Computed values

SrCuZn in C2/m | r²SCAN | maximum ρλ over the transport axes 32.1 ×10⁻¹⁶ Ω m²
tetragonal FeCo7 in No. 123 | r²SCAN | spectral position of the reflectivity minimum 430 nm | reflectance at the dip 53 %
rock-salt yttrium nitride, hole-type charge carriers | PBEsol on HSE06 bands + spin-orbit coupling | phonon cutoff energy 71 meV
SrY3Zn4 in P4/mmm | r²SCAN | free-carrier plasma energy without interband screening 3.98 eV | lowest principal unscreened plasma frequency 3.45 eV | lowest plasmon frequency 12.26 eV | total solar absorptance of an opaque surface 45 % | visible light transmittance of a 10 nm film 28 % | hyperbolic bandwidth 0.00 eV
Fm-3m Co2MnSi(111) on R-3m CdCl2(0001) | r²SCAN+rVV10 (remark: this method failed a lab check: work of separation) | W_sep 0.510 J/m²
tetragonal LiTaTeO6 in No. 113 | r²SCAN+rVV10 | formation energy per atom -2.02 eV/atom
monoclinic CdPtGeO5 in No. 15, F_O center, site 4e at 0 0.09 0.25 | r²SCAN with HSE06 band edges | (1+/0) defect level above the top of the valence band 1.75 eV | (1+/0) defect level below the bottom of the conduction band 0.61 eV | (0/1-) defect level above the top of the valence band 1.83 eV | (0/1-) defect level below the bottom of the conduction band 0.53 eV
monoclinic BaNiSn in No. 14 | r²SCAN | occupation n_5p per Ba atom 6.0 | occupied Ba 5p band center relative to the Fermi level -13.82 eV | occupation n_3d per Ni atom 9.0 | occupied Ni 3d band center relative to the Fermi level -1.58 eV | occupation n_5s per Sn atom 1.6 | occupied Sn 5s band center relative to the Fermi level -7.36 eV
orthorhombic LaPdIn4 in No. 63 | r²SCAN | La 5d PDOS at EF (states/eV/La atom) 0.49 | La 4f PDOS at EF (states/eV/La atom) 0.10 | Pd 4d PDOS at EF (states/eV/Pd atom) 0.14 | In 5s PDOS at EF (states/eV/In atom) 0.054 | In 5p PDOS at EF (states/eV/In atom) 0.23
monoclinic Ba2Au6GeSb in No. 12 | r²SCAN | intraband plasma frequency 4.26 eV | Fermi-surface rms average of vF 7.27 ×10⁵ m/s | ρ·λ 21.2 ×10⁻¹⁶ Ω m² | minimum plasma energy ħω_p 3.00 eV | maximum plasma frequency 5.66 eV | ρλ along the most favorable axis 13.3 ×10⁻¹⁶ Ω m²
monoclinic AuSiAs in No. 5 | r²SCAN + spin-orbit coupling (remark: The undoped crystal's own electrons and holes change the coefficient by 10 μV/K or more up to 10¹⁸ per cm³ at 600 K and up to 10¹⁹ at 900 K, and the second set's often at heavier doping and lower temperature too. Those values hang on the gap, and on giving electrons and holes the same relaxation time. r2SCAN usually makes a gap too narrow. HSE06 gives these bands a gap of 0.78 eV) | Seebeck coefficient at zero doping and T = 300 K 162 μV/K | Seebeck coefficient at zero doping and T = 600 K 90 μV/K | Seebeck coefficient at zero doping and T = 900 K 61 μV/K
monoclinic Sr6IrAu in No. 12 | r²SCAN+rVV10 | DOS at the Fermi level (SOC included) 0.67 per eV per atom
rhombohedral CB4Cl6O in No. 160, +3% shear strain between [0001] and [11-20] | HSE06+D3 | calculated energy band gap 5.39 eV
huntite-type neodymium ferroborate | HSE (remark: 4f levels left out) | calculated direct band gap 3.74 eV
melt-quenched amorphous Ti0.91Si0.09O2 | r²SCAN+rVV10 (remark: a learned potential made the glass) | mean Born charge of O -2.58 e | mean Born charge of Si 4.03 e | mean Born charge of Ti 5.27 e
trigonal MnFeGe in No. 164 | r²SCAN | Δa/a (%) per 1% ΔV/V 0.17 | linear strain along c (%) per 1% increase in volume 0.66
hexagonal Zn2Cr3O8 in No. 186 | r²SCAN+U | width of the fully spin-polarized energy window below the VBM 0.60 eV | energy of the other spin channel's band edge above the conduction band minimum 2.01 eV
monoclinic CuGaW2O8 in No. 15 | r²SCAN | electron effective mass for density of states calculations 2.5 m₀ | effective conduction band density of states (300 K) 9.7e+19 cm^-3 | energy difference between the first and second conduction bands 0.26 eV | mh* 5.0 m₀ | mh* (DOS) 7.2 m₀ | valence-band effective DOS at 300 K 4.9e+20 cm^-3
monoclinic Cs3ErF6 in No. 12 | HSE (remark: 4f levels left out) | calculated direct band gap 8.34 eV | calculated Eg (with SOC) 8.24 eV
tetragonal La5Co2Te in No. 140 | r²SCAN | logarithmic volume derivative of the magnetic moment 4.30 | bulk modulus 42.7 GPa
hexagonal Sc6Sn2Sb in No. 189 | r²SCAN | colour parameter L* 72 | CIELAB a* 4 | b* value 1 | C*ab 4
monoclinic Y4AgTe2Se in No. 10 | r²SCAN+rVV10 | C44 48.9 GPa | C55 48.8 GPa | C66 31.0 GPa | C15 -18.7 GPa | C25 25.7 GPa | C35 -3.4 GPa
K3B6O10Cl in R3m | r²SCAN | cell length a 10.070 Å | lattice constant c 8.864 Å; vs experiment: a = 10.075, c = 8.864 Å (296 K, diffraction)
Mg3CdS4 in R-3m | r²SCAN+U, scaled to measurement | Mn²⁺ luminescence energy from r2SCAN+U 1.86 eV